First-principles data

PET-OMAD-S (machine-learned potential) predicts that Hf3NiC in Cmcm has a GH of 77.20 GPa, a VRH Young's modulus of 198.3 GPa, a Poisson's ratio (Hill) of 0.285, a polycrystalline longitudinal sound velocity of 4.478 km s⁻¹, a polycrystalline transverse sound velocity of 2.456 km s⁻¹ and a Debye temperature (elastic) of 325.4 K. r2SCAN and r2SCAN+rVV10 predicts that MgCd3Se4 in P-43m has an electronic contribution to the dielectric constant of 5.76, an ionic contribution to the dielectric constant of 3.10, a real part of the refractive index of 2.40, a Δn of 0.000, a below-gap reflectance of 0.169 and an electronic polarisability of 32.5 Å³ per formula unit. r2SCAN+rVV10 predicts that Cs2IrBr4Cl2 in I4/mmm has a 1D u_rms(Cs) at 0 K of 0.050 angstrom, a 1D u_rms(Ir) at 0 K of 0.038 angstrom, a 1D u_rms(Br) at 0 K of 0.052 angstrom and a 1D u_rms(Cl) at 0 K of 0.062 angstrom. r2SCAN with HSE06 band edges predicts that the silver vacancy in AgScSe2 in P-3m1 (in the growth that favours it most) has a formation energy (EF = Eg/2) of -0.38 eV. When Si0.5Ge0.5 (diamond-type random alloy, Fd-3m) is measured, the highest zone-centre phonon is 490 cm⁻¹ (film, 300 K, Raman scattering). PET-MAD-S 1.6 (machine-learned potential) predicts that zinc-blende SiGe in F-43m (+2.4% biaxial strain in the (110) plane) (remark: without LO-TO splitting) has a highest phonon wavenumber at q = 0 (without LO–TO splitting) of 403 cm^-1. DFT (r2SCAN) gives La8Sn5As in I-4 a B0 of 50 GPa. hybrid DFT (HSE06) predicts that K2ZnSiSe4 in Fddd has a calculated band-gap energy of 3.58 eV. DFT (LDA) gives Pb4GeS3Se2 in I4mm a softest optical mode frequency at q = 0 (negative if unstable) of -87.05 cm^-1. r2SCAN with HSE06's shift gives Hf-Al-O-N glass (cation ratio Hf:Al = 78:22, N/(N+O) = 0.5) (remark: a learned potential made the glass) a calculated Tauc gap of 3.36 eV and a n at 633 nm of 2.395. r2SCAN+SOC predicts that the (110) surface of SrCa2Au in P4mm (10.6 Å film) has a work function φ of 2.73 eV. r2SCAN+rVV10 gives Si-B-O-N glass (cation ratio Si:B = 66:34, N/(N+O) = 0.59) (remark: a learned potential made the glass) a harmonic specific heat at 500 K of 1.04 kJ/(kg K) and a harmonic specific heat at 600 K of 1.12 kJ/(kg K). r2SCAN+rVV10 predicts that C10H14N4S2 in P21/c has a hole eff. mass (5° from [10−1]) of 1.3 m_e, a hole effective mass at 23 degrees from the direction perpendicular to the bc plane of 3.3 m_e and a hole effective mass along the b axis of 18 m_e. DFT (r2SCAN) gives Y6Cu5Au in Cmmm an unscreened intraband plasma energy of 4.62 eV, a lowest of the three principal unscreened plasma energies of 4.37 eV, a first (lowest) plasmon energy of 12.04 eV, a negative of the ratio of the real to the imaginary part of the permittivity at 633 nm of 0.64, an αs (opaque sample) of 38 % and a light transmittance τv of a 10 nm layer of 52 %. DFT (r2SCAN) predicts that Fe3CoAl4 in P4/mmm has a V/N of 12.2 Å^3/atom. r2SCAN+rVV10 with HSE06 band edges gives praseodymium replacing bismuth in BiCuO2 in P21/m (in the growth that favours it most) a formation energy (charge 0, Fermi level at VBM) of 0.44 eV. DFT (r2SCAN) gives AgScF5 in Immm a distance to the convex hull of 66 meV atom⁻¹, a cohesive energy Ec of 4.55 eV/atom and a density of 3.85 g cm⁻³. PBEsol+U gives a neutral Cr vacancy in KCrO2 in P63/mmc (32-atom cell) (remark: not the ground state) a net spin magnetic moment per cell of 18 μB and a max. atomic spin moment ms of 2.920 μB. DD-r2SCANH gives HPN2 in P212121 a calculated largest eigenvalue gap in the neighborhood of the Fermi level of 7.749 eV and a calculated energy separation between the highest filled and lowest empty states of 7.749 eV. r2SCAN+rVV10 gives YbYCl6 in C2 a ⟨q_Bader⟩(Yb) of 2.06 e, a ⟨q_Bader⟩(Y) of 2.18 e and a ⟨q_Bader⟩(Cl) of -0.71 e. DFT (r2SCAN) predicts that a defect pair of a substitutional silicon impurity and a substitutional silicon impurity in diamond (C) has a relative energy of the most stable configuration found at 2.52 Å separation (q = 0, closest pair set to zero) of -3.20 eV, a relative energy of the most stable configuration found at 2.95 Å separation (q = 0, closest pair set to zero) of -3.18 eV and a relative energy of the most stable configuration found at 3.56 Å separation (q = 0, closest pair set to zero) of -3.03 eV. r2SCAN+rVV10 predicts that Ba2ZnNpS5 in Cmc21 has a magnetization M of 0.00 μB/atom. CHGNet 0.3.0+D3(BJ) (machine-learned potential) gives C2H4N4 in P21/c (at 1.5 GPa) (remark: without LO-TO splitting) a highest phonon wavenumber at q = 0 (without LO–TO splitting) of 3103 cm^-1. DFT (r2SCAN) predicts that BaPtInSn2 in Imm2 has a shear modulus of 26.1 GPa, a tensile modulus of 69.0 GPa, a ν of 0.32, a density of 8.39 g cm⁻³, a bulk modulus (K) of 64.6 GPa and a universal anisotropy index A^U of 0.06. r2SCAN+rVV10 with HSE06 band edges gives the magnesium vacancy in MgIn2SnAs4 in I-42m (in the growth that favours it most) (remark: further charges may be stable) a formation energy (EF = Eg/2) of 2.04 eV. r2SCAN+rVV10 predicts that SnSe(100) (Pnma) deposited on ZnTe(110) (F-43m) has a work of interfacial separation of 0.24 J/m², a shortest interfacial contact distance of 3.60 angstrom and an interface dipole (ID) of -0.06 eV. r2SCAN shifted to the HSE06 gap predicts that Li4MnSi2S7 in Cc has an absorption threshold for vertical transitions at α = 1 μm⁻¹ of 4.25 eV, a calculated excess of the optical onset over the energy gap of 0.08 eV, an absorption threshold for vertical transitions at α = 10 μm⁻¹ of 5.13 eV, an absorption coefficient at 589 nm from direct transitions of 0.00 per μm and an ideal solar cell efficiency η (thickness L = 0.5 μm, direct absorption) of 0.0 %. hybrid DFT (HSE06) predicts that a magnesium antisite on the molybdenum site in Ba2MgMoO6 in Fm-3m (remark: further charges may be stable) has an ε(-3/-4) − Ev of 2.02 eV and an Ec − ε(-3/-4) of 1.44 eV. DFT (r2SCAN) gives orthorhombic Mn2B in Fddd a B0 of 222 GPa. DFT (r2SCAN) gives Ag3SiS4 in Pmn21 a plasma frequency ωp of 1.69 eV, a Fermi-surface rms average of vF of 1.82 ×10⁵ m/s, a product of electrical resistivity ρ and carrier mean free path λ of 33.4 ×10⁻¹⁶ Ω m², a minimum plasma energy ħω_p of 1.12 eV, a ħω_p (max) of 2.41 eV and an electrical resistivity times electron mean free path (ρ·λ) for transport along the best axis of 17.1 ×10⁻¹⁶ Ω m². DFT (r2SCAN) predicts that NaNd2OsO6 in P21/c has a hole effective mass along the b axis of 2.4 m_e, a mh* (4° from a) of 9.3 m_e and a hole effective mass at 4° from the normal to the ab plane of 24 m_e. hybrid DFT (HSE06) gives BaMgMoF7 in P21/c a calculated minimum direct band gap of 4.60 eV. r2SCAN with HSE06 band edges predicts that palladium replacing gallium in GaAs has a number of unpaired electrons (q = 0) of 1 and a number of unpaired electrons (q = -2) of 1.